compound & space group & system & theory & remark & result & experiment \\
\hline
aluminum vanadium oxide AlVO₃ & Pnma & - & r²SCAN with spin–orbit coupling & - & orbital magnetic moment of vanadium with spins along the a axis -0.030 μB; V orbital moment for magnetization along the b axis -0.030 μB & - \\
LiYbC₂N₄ & Pbcn & - & r²SCAN & - & μ_0M_s 0.12 T & - \\
NiIr₄ intermetallic & R3̄m & - & r²SCAN & - & ΔH_f 0.02 eV/atom & - \\
IrRh₃Ni₁₂ intermetallic & Imm2 & - & PBEsol & - & total magnetic moment per atom 0.78 Bohr magnetons per atom & - \\
SrNi2Cd & Pmma & - & r²SCAN & - & ΔH_f -0.11 eV/atom & - \\
Ge0.733Y0.267Te & Fm-3m & random alloy & r²SCAN+rVV10 & The cell didn't keep the structure that is given, since its atoms moved up to 1.3 Å from their sites, so its values are those of a distorted form & mixing energy per atom (ΔE_mix) -15.7 meV/atom; alloy interaction parameter -0.161 eV per shared site; crystal density 5.88 g/cm³; excess volume relative to Vegard's law 7.2 % & - \\
LiNi4Cd & F-43m & - & r²SCAN & - & L* (CIELAB colour) 83; CIE 1976 a* coordinate 1; colour coordinate b* 6; chroma C* 6 & - \\
PuPoO₄ & I4₁/amd & - & r²SCAN & - & electron DOS effective mass 17 mₑ; effective density of states in the conduction band at 300 K 1.7e+21 per cm³; separation between the lowest conduction band and the next one of the same spin 0.11 eV; m_h* 4.6 mₑ; density-of-states mass m_d* for holes 8.1 mₑ; effective density of states for holes at T = 300 K 5.8e+20 per cm³ & - \\
tungsten selenide W₃Se₄ & R3̄ & - & PBEsol & - & ΔH_f -0.35 eV/atom & - \\
HgNi5Br12 & C2/m & - & r²SCAN+U+rVV10 & - & formation energy relative to the convex hull 17 meV/atom; crystal density 5.45 g/cm³; SOC-corrected formation energy -0.624 eV/atom & - \\
OsPS & P21/c & at 300 K & r²SCAN & - & lattice thermal conductivity (κ_l) along [100] 40 W m⁻¹ K⁻¹; lattice thermal conductivity along the b axis 38 W m⁻¹ K⁻¹; LTC along the c-axis 44 W m⁻¹ K⁻¹ & - \\
C₁₈H₈S₆ & P2₁/c & - & r²SCAN+rVV10 & - & cell volume per atom 12.3 A^3/atom & volume 12.50 Å³/atom (113 K, diffraction) \\
rubidium gold chloride Rb₃AuCl₆ & P2₁/c & - & r²SCAN+rVV10 & - & ΔH_f -1.60 eV/atom & - \\
rubidium cerium terbium sulfide Rb₄Ce₃TbS₈ & R3̄m & - & r²SCAN+rVV10 & - & ab-plane effective electron mass 1.1 mₑ; c-axis electron effective mass 1.0 mₑ & - \\
bismuth sulfate (Bi₂(SO₄)₃) & P2₁/c & - & HSE06 & - & calculated bandgap energy 5.63 eV & - \\
AlInGa2S4Se2 & P1 & - & LDA & - & average electron effective mass 0.16 mₑ & - \\
ScZr₃In₄ intermetallic & P4/mmm & - & r²SCAN & - & EFG V_zz (Sc) 1.05 ×10²¹ V/m²; EFG asymmetry parameter η at the Sc site 0.00; Sc quadrupolar coupling constant C_Q (absolute value) 5.59 MHz; Sc NQR frequency ν_NQR (highest line) 1.20 MHz & - \\
thallium strontium iodide TlSrI₃ & Cmcm & - & r²SCAN shifted to the HSE06 gap with spin–orbit coupling & - & static index of refraction (electronic only) 2.10; electronic dielectric constant 4.41; refractive index n (λ = 589 nm) 2.20; long-wavelength birefringence 0.060; Δn(589 nm) 0.073; Abbe no. 15 & - \\
LaAu4As & F-43m & - & r²SCAN & - & incompressibility 114 GPa & - \\
ScSiTe₃ & P3̄1m & substitutional fluorine on the tellurium site, at the chemical potential limit most favorable to the defect & r²SCAN+rVV10 with HSE06 band edges & - & defect formation energy at the valence band maximum (q = +1) 0.93 eV; defect formation energy at the valence band maximum (q = -1) 2.85 eV & - \\
yttrium aluminum oxide Y₃AlO₆ & Cmc2₁ & electrons in the conduction band & r²SCAN with spin–orbit coupling & - & (PF/τ)_max (300 K) 12 ×10¹⁰ W/(m K² s); (PF/τ)_max (600 K) 22 ×10¹⁰ W/(m K² s); (PF/τ)_max (900 K) 24 ×10¹⁰ W/(m K² s) & - \\
thallium uranium hafnium oxide Tl₂U₃HfO₁₂ & R3̄m & - & r²SCAN & - & m_h (∥ ab) 6.4 mₑ; hole effective mass along c 1.8 mₑ & - \\
cesium thallium erbium bromide Cs₂TlErBr₆ & P2₁/c & - & r²SCAN+rVV10 & 4f levels left out & calculated bandgap energy 4.11 eV & - \\
cesium manganese sulfide CsMnS₂ & C2/c & - & r²SCAN+rVV10 & - & EFG V_zz (Cs) 5.96 ×10²¹ V/m²; EFG asymmetry parameter η at the Cs site 0.48; Cs quadrupolar coupling constant C_Q (absolute value) 0.494 MHz; Cs NQR frequency ν_NQR (highest line) 0.103 MHz; EFG V_zz (Mn) 0.32 ×10²¹ V/m²; EFG asymmetry parameter η at the Mn site 0.38 & - \\